Ba2SrO3 in Immm by PBEsol → lowest zone-center optical phonon frequency (negative if imaginary) 72.20 cm^-1, direction-averaged optical dielectric constant 4.188, directionally averaged linear coefficient of thermal expansion (CTE) at 300 K 14.52 ppm/°C, Gruneisen gamma at 300 K 1.781, constant-pressure heat capacity at 300 K 142.62 J/(mol K), absolute entropy at 298.15 K 203.16 J/(mol K)
MgTiIrAl in F-43m by PET-OMAD-S (machine-learned potential) → lowest zone-center optical phonon frequency (negative if imaginary) 162.5 cm^-1, directionally averaged linear coefficient of thermal expansion (CTE) at 300 K 9.545 ppm/°C, Gruneisen gamma at 300 K 1.726, constant-pressure heat capacity at 300 K 90.12 J/(mol K), absolute entropy at 298.15 K 108.56 J/(mol K)
pyrite-type nickel diphosphide (NiP2) by PBEsol → lowest zone-center optical phonon frequency (negative if imaginary) 160.3 cm^-1, directionally averaged linear coefficient of thermal expansion (CTE) at 300 K 6.900 ppm/°C, Gruneisen gamma at 300 K 1.312, constant-pressure heat capacity at 300 K 62.55 J/(mol K), absolute entropy at 298.15 K 57.18 J/(mol K) [expt.: heat capacity = 66.96 J/(mol K) (cubic pyrite type, ceramic, 303.64 K, calorimetry with 4He cooling); NiP2 (C2/c): standard entropy = 73.3 J/(mol K) (298 K)]
PdB in P-3m1 by PBEsol → lowest zone-center optical phonon frequency (negative if imaginary) 111.7 cm^-1, directionally averaged linear coefficient of thermal expansion (CTE) at 300 K 7.345 ppm/°C, in-plane (⊥ c) coefficient of linear thermal expansion at 300 K 8.286 ppm/°C, linear thermal expansion coefficient parallel to the c axis at 300 K 5.463 ppm/°C, Gruneisen gamma at 300 K 1.498, constant-pressure heat capacity at 300 K 38.52 J/(mol K)